Simulation summary

We ran r2SCAN on Pd$_3$Si$_2$ in R$\bar{3}$m ((0001)-plane biaxial strain: +1.2%) and found that its unit cell dimension a is 2.923 Å, its c-axis lattice parameter is 29.43 Å, its calculated density is 8.587 g/cm3, its mean NN distance is 2.469 Å, its minimum first-shell distance around Pd is 2.440 Å and its longest Pd–neighbour distance in the first coordination sphere is 2.923 Å.

We ran r2SCAN on ZrPd7 in I4/mmm and found that its width of the photon-energy range with hyperbolic dispersion is 0.00 eV and its absorptive part ε$_2$ of the interband dielectric function averaged from 800 to 2500 nm is 37.

When Fe(SeO4)Cl in P4/nmm is calculated with r2SCAN+U, the net spin moment is 0.0 μB/atom.

We ran r2SCAN+U on NiCoCrO4 in P41 and found that its cell volume per atom is 10 Å³ per atom.

We ran r2SCAN on Pd4Cu3Sb in Pmma and found that its computed VBM–CBM gap is 0.0 eV.

When MgTi$_2$Pt$_4$Zn in R$\bar{3}$m is calculated with r2SCAN, the N(E$_F$) with SOC is 0.63 per eV per atom and the E$_{coh}$ (SOC) is 4.98 eV atom⁻¹.

When the (010) surface plane of Ba$_2$SiO$_2$S$_2$ in P2$_1$/m (6.1-Å-thick slab) is calculated with r2SCAN+D4, the computed VBM–CBM gap is 3.9 eV.

When Na2ReO3 in P63/mcm is calculated with r2SCAN, the minimum Re–O interatomic distance is 1.81 Å and the minimum Na–O interatomic distance is 2.41 Å.

We ran r2SCAN+U on CsZn2PuBr8 in #148 and found that its magnitude of the Pu spin magnetic moment with spin-orbit coupling is 4.66 μB and its total spin moment M$_{spin}$ with spin–orbit coupling (SOC) is 4.86 μB per formula unit.

We ran r2SCAN+rVV10 on F-43m InAs(110) on I-42d CuInTe2(110) and found that its valence band offset E$_v$(InAs) − E$_v$(CuInTe$_2$) is -0.49 eV.

When K$_4$CuZn$_3$F$_{12}$ in Im$\bar{3}$m is calculated with r2SCAN shifted to the HSE06 gap, the n$_∞$ is 1.46, the ε$_{inf}$ is 2.14, the real part of the complex refractive index at 589 nm is 1.47, the ν$_d$ is 82, the threshold energy for direct absorption of 1 per micrometer is 4.18 eV and the computed excess of the optical onset over the energy gap is 0.09 eV.

We ran r2SCAN+rVV10 on NaB(OH)$_4$ (sodium tetrahydroxyborate) in P2$_1$/c and found that its exfoliation energy is 35.3 meV/Å², its E$_{exf}$ is 58 meV/atom, its ionisation energy I of the free-standing layer is 6.34 eV, its monolayer electron affinity χ is 0.80 eV and its geometric thickness of one layer (without vdW radii) is 5.17 Å.

When NiMn(BO$_3$)$_2$ in R$\bar{3}$ (temperature: 300) is calculated with Boltzmann equation in the hybrid HSE06, the mean relative phonon linewidth at room temperature (BTE, HSE06) is 0.82 % and the wave-like tunneling fraction of κ$_L$ at room temperature from the Boltzmann transport equation with HSE06 is 1.33 %.

When a Ge vacancy defect in Mg$_2$SnGeN$_4$ in Pmn2$_1$ (in equilibrium with the host's decomposition products) is calculated with r2SCAN with HSE06 band edges, the E$_{form}$ (E$_F$ at midgap) is 5.24 eV.

We ran r2SCAN on Ca$_2$YPt in Amm2 and found that its calcium 3d density of states at the Fermi energy per eV per calcium atom is 0.47, its yttrium 4d density of states at the Fermi energy per eV per yttrium atom is 0.68 and its platinum 5d density of states at the Fermi energy per eV per platinum atom is 0.096.

When Zn$_2$Ga$_2$O$_5$ in R3m ((10$\bar{1}$0)-plane biaxial strain: +3%) is calculated with PBEsol (remark: without LO-TO splitting), the highest-frequency Γ mode without LO–TO splitting is 681 cm-1.

When the (100) surface plane of Sc$_2$GeSb$_2$S$_8$ in C2/m is calculated with r2SCAN+rVV10, the surface energy is 0.3 J m-2.

When Sr$_2$IrCu$_3$Ga$_4$ in P$\bar{4}$m2 is calculated with r2SCAN, the 5d-projected electron count per Ir site in the occupied bands is 8.2, the mean energy of the filled iridium 5d states measured from the Fermi level is -2.62 eV, the 3d-projected electron count per Cu site in the occupied bands is 9.7, the mean energy of the filled copper 3d states measured from the Fermi level is -3.23 eV, the 4s-projected electron count per Ga site in the occupied bands is 1.4 and the mean energy of the filled gallium 4s states measured from the Fermi level is -6.35 eV.

We ran r2SCAN+U on PbCuNiF$_6$ in C2/c and found that its net spin moment is 0.0 μB/atom.

When Ba3Ge2Bi3 in C2/m is calculated with r2SCAN+rVV10, the abs. cross section per particle volume (small sphere in water, 400–700 nm) is 17 μm²/μm³ and the abs. cross section per particle volume (small sphere in water, 700–1350 nm) is 8.8 μm²/μm³.

Experiment gives ScN (Fm-3m) a volume of 11.39 Å³/atom (diffraction). When zinc blende scandium nitride is calculated with r2SCAN, the cell volume per atom is 14 Å³ per atom.

We ran r2SCAN on AlGa3CO4 in Cc and found that its ΔE$_f$ is -1.8 eV atom⁻¹.

When BiB3O6 (C2) is measured, the bulk modulus is 38 GPa (high-pressure powder XRD). We ran vdW-DF-cx on α-bismuth triborate in C2 and found that its compression modulus is 45 GPa.

We ran r2SCAN+rVV10 on the cubic Ta$_3$Al$_2$C(110)/tetragonal AlGaAs$_2$(100) [zincblende (110)] interface and found that its minimum interfacial distance is 2.12 Å and its dipole potential step across the interface is -0.31 eV.

We ran r2SCAN+rVV10 on WSb$_2$Se$_5$ in P312 and found that its net spin moment is 0.0 μB/atom.

We ran MPB, on r2SCAN with the gap of G0W0 from r2SCAN on Hf$_4$TiSn$_3$O$_{16}$ in P2 (gap: G0W0) and found that its short-wavelength limit of anomalous group-velocity dispersion in a waveguide is 543 nm.

When SrGeSe$_2$ in Cc is calculated with r2SCAN+rVV10, the net spin moment is 0.0 μB/atom.

We ran r2SCAN on BaCaGa$_2$ in Pnma and found that its barium 5d density of states at the Fermi energy per eV per barium atom is 0.35, its calcium 3d density of states at the Fermi energy per eV per calcium atom is 0.20, its gallium 4s density of states at the Fermi energy per eV per gallium atom is 0.013 and its gallium 4p density of states at the Fermi energy per eV per gallium atom is 0.40.

We ran r2SCAN with HSE06 band edges on O vacancy in Ba2LaNbO6 in C2/m (site 4i at 0.27 0 0.2) (remark: further charges may be stable) and found that its N$_{unpaired}$ (q = +2) is 0.00, its N$_{unpaired}$ (q = +1) is 1 and its N$_{unpaired}$ (q = 0) is 0.00.

When a Mg substitutional on Na in Na$_3$Sn$_2$ClF$_6$ in R$\bar{3}$c (6b site (0, 0, 0), under growth conditions most favorable to the defect) is calculated with r2SCAN with HSE06 band edges, the defect formation energy ΔH$_D$,q (q = +1, E$_F$ = E$_V$) is -1.76 eV, the defect formation energy ΔH$_D$,q (q = 0, E$_F$ = E$_V$) is 1.27 eV and the defect formation energy ΔH$_D$,q (q = -1, E$_F$ = E$_V$) is 5.31 eV.

When TlPdPuS$_3$ in Cmcm is calculated with r2SCAN, the average QTAIM charge of Tl is 0.63 e, the average QTAIM charge of Pd is 0.16 e, the average QTAIM charge of Pu is 1.88 e and the average QTAIM charge of S is -0.89 e.

We ran HSE03+SOC on the (110) surface plane of In$_2$SnS in I$\bar{4}$2d (4.4-Å-thick slab) and found that its surface electron affinity χ is 3.5 eV.